Computed values

r²SCAN predicts that NaYCu2P2 in P-3m1, #164 has a first-neighbor distance r(Cu–P) of 2.29 Å, a first-neighbor distance r(Y–P) of 2.92 Å and a first-neighbor distance r(Na–Cu) of 3.05 Å.
r²SCAN+U gives SnVO4 in Cmmm (at 300 K) a lattice thermal conductivity of 22 W/(m·K), a lattice thermal conductivity κl in the absence of isotopic disorder of 23 W/(m·K), a phonon thermal conductivity κph in grains of size 100 nm of 14 W/(m·K), a lattice thermal diffusivity (D_lat) of 8.0 mm²/s, an isochoric heat capacity per unit volume of 2.79 MJ/(m³ K) and a heat-capacity-weighted phonon–phonon linewidth in per cent of frequency of 1.7.
r²SCAN+rVV10 gives Cs2Ho2HfS6 in C2/m, #12 a ΔEf of -2.10 eV/atom.
r²SCAN gives hole self-trapping in monoclinic yttrium oxide a trapping energy of 0.52 eV, a level energy relative to the VBM (E − E_VBM) of 1.88 eV and a distortion energy E_dist of 1.36 eV.
r²SCAN predicts that Ca2Au2Hg3 in Cmmm, #65 has a Fermi-level DOS projected onto Ca 3d orbitals (per eV per Ca atom) of 0.33, a Fermi-level DOS projected onto Au 5d orbitals (per eV per Au atom) of 0.036 and a Fermi-level DOS projected onto Hg 5d orbitals (per eV per Hg atom) of 0.008.
r²SCAN gives the (001) surface of famatinite Cu3SbS4 in I-42m (ending in half a plane of Cu over 2 S) an isotropic part of the surface stress tensor (positive for tension) of -0.1 N/m.
r²SCAN+U predicts that Na2MnSiO4(CO3) in P2_1/m, #11 has an occupation n_2p per O atom of 5.0 and a VBM-referenced center of mass of the occupied O 2p partial DOS of -2.87 eV.
r²SCAN gives the (0 0 1) face of Mg2SnGeP4 in I-4, #82 (remark: may be polar) a surface energy σ of 0.92 J/m^2.
GGA-PBEsol gives AuGeAs2 in C2/m, #12 (-0.75% biaxial strain in the (010) plane) a lattice parameter along the a axis of 11.13 Å, a cell parameter along the b axis of 3.720 Å, a unit-cell edge length c of 3.970 Å, a calculated density of 8.981 g/cm^3, a mean nearest-neighbour distance of 2.554 Å and a shortest Ge nearest-neighbour distance of 2.720 Å.
HSE predicts that LaCoF5 in C2/c, #15 has an electronic dielectric constant of 2.19, a refractive index of 1.48, a refractive index anisotropy (Δn) of 0.024, a R (below Eg) of 0.037 and an electronic part of the polarisability (αel) of 7.77 Å³ per formula unit.
TPSS predicts that CsRbK2Cl4 in P2/m, #10 has an electron effective mass m* of 0.45 m0.
HSE gives the (10-10) surface of Li2ZrF6 in P-31m (ending in LiF2 over ZrF2, from the bulk band edges) a surface ionization energy of 10.49 eV.
r²SCAN+rVV10 predicts that TeSe2 in R-3m, #166 has a K/μ of 1.77, a longitudinal wave speed cL of 3.04 km s⁻¹, a transverse acoustic velocity of 1.72 km s⁻¹, an average elastic wave velocity vm of 1.92 km s⁻¹, a T_Debye of 189 K and an amorphous limit of the lattice thermal conductivity of 0.39 W/(m·K).
r²SCAN+rVV10 predicts that a face-centered cubic Pd(110)/orthorhombic Ba2ZnAs2(010) junction (remark: this method failed a lab check: work of separation) has a work per unit area to separate the interface into two free surfaces of 2.11 J/m^2.
PBE0 gives the vacancy–H complex (V_Hf–H_i) in polar orthorhombic hafnium oxide in Pca2_1, #29 (remark: v_Hf–H_i(-5) may not be converged; v_Hf(-4) may not be converged; v_Hf can rearrange into a lower defect) a binding energy of the complex (positive if bound) for V_Hf′′′′ + H_i′ → (V_Hf-H_i)′′′′′ of 0.17 eV.
r²SCAN predicts that Li2Ba2CeO5 in C2/m, #12 has a first-neighbor distance r(Li–O) of 1.84 Å, a first-neighbor distance r(Ce–O) of 2.18 Å and a first-neighbor distance r(Ba–O) of 2.65 Å.
r²SCAN+rVV10 with HSE06 band edges gives Se-site F (F_Se) in 2H-molybdenum diselenide in P6_3/mmc, #194 (in the growth that favours it most) (remark: The perfect crystal gains by a distortion that a defect or a carrier set off in another calculation, so it is probably unstable at 0 K, and these numbers are for the undistorted form) a defect formation energy of the +1 charge state for EF at the valence band edge of 0.86 eV, a defect formation energy of the 0 charge state for EF at the valence band edge of 1.49 eV and a defect formation energy of the -1 charge state for EF at the valence band edge of 2.92 eV.
r²SCAN predicts that La2ScAlO6 in P2_1/c, #14 (at 600 K) has a lattice thermal conductivity along the a axis within a single 100 nm grain of 2.5 W/(m·K), a κL ∥ b (within one 100 nm grain) of 2.4 W/(m·K) and a grain-interior phonon thermal conductivity parallel to c at 100 nm grain size of 2.2 W/(m·K).
r²SCAN predicts that La2Ag5Zn5 in Pmmm, #47 has a ΔEf of -0.26 eV/atom.
PET-OMAD-S (machine-learned potential) predicts that Sn2Hg2SeTe3 in Cmmm, #65 (remark: without LO-TO splitting) has a top zone-centre optical mode of 124 cm⁻¹.
r²SCAN gives Mn3CoP2 in Pmc2_1, #26 an elastic constant C11 of 287 GPa, an elastic constant C12 of 131 GPa, an elastic constant C13 of 83.5 GPa, an elastic constant C22 of 349 GPa, an elastic constant C23 of 86.0 GPa and an elastic constant C33 of 277 GPa.
LDA (VWN) gives Fe3Si in Fm-3m a density of electronic states g(E) within roughly 0.2 eV on either side of the Fermi level of 0.918 states/eV per atom, a ⟨vF⟩ of 2.159 10⁵ m/s, a spin polarisation of the electronic states near the Fermi level of 1.91 % and a largest on-site spin moment of 2.492 μ_B. Measurements on it find an ordered moment of 1.2 μB (for Fe).
HSE gives a N monovacancy (V_N) in α-gallium nitride (remark: at or just beyond a band edge in HSE06) a transition level ε(−/0) measured from the VBM of 3.19 eV and a transition level ε(−/0) measured down from the CBM of 0.01 eV.
r²SCAN+rVV10 gives Sr3Mg2RuO3 in P4/nmm a ΔEf of -1.96 eV/atom.